LaTiGe [P4/nmm] | r2SCAN+rVV10 | volume: 23.5 Å³/atom
Cu1 Li1 O2 [No. 14] | HSEsol | volume: 8.8 Å³/atom
LaRh4Sb12 [Im-3] | DFT-r2SCAN | volume: 24.4 Å³/atom
La1 Mn1 Ni4 [No. 191] | DFT-PBE | volume: 14.9 Å³/atom
SiSn [P63mc], +1% biaxial strain in the (0001) plane | DFT-PBE | volume: 28.3 Å³/atom
rock-salt YS | DFT-PBEsol | volume: 20.3 Å³/atom [experiment: volume = 20.65 Å³/atom (diffraction)]
Al1 O6 Sc1 Y2 [No. 187] | PET-OMat-S (machine-learned potential) | volume: 12.9 Å³/atom
InGaAlP3 [P3m1], +1.6% uniaxial strain along [0001] | DFT (LDA) | volume: 21.7 Å³/atom
Cd2NbS2 [R3m] | r2SCAN+rVV10 | volume: 20.1 Å³/atom
Ca1 N2 Nb1 [No. 166] | DFT-r2SCAN | volume: 12.1 Å³/atom
Ca2 O6 Ta1 Y1 [No. 146] | DFT-r2SCAN | volume: 13.7 Å³/atom
Ni1 W3 [No. 221] | DFT-r2SCAN | volume: 14.6 Å³/atom
Ac2 Hf1 O5 [No. 62] | DFT-r2SCAN | volume: 14.4 Å³/atom
PbFCl-type CaIF | r2SCAN+rVV10 | volume: 23.9 Å³/atom
Ag2 Au1 In1 [No. 156] | RPBE | volume: 20.3 Å³/atom
Y2O2(CO3) [Cmcm] | DFT-HSE06 | volume: 12.1 Å³/atom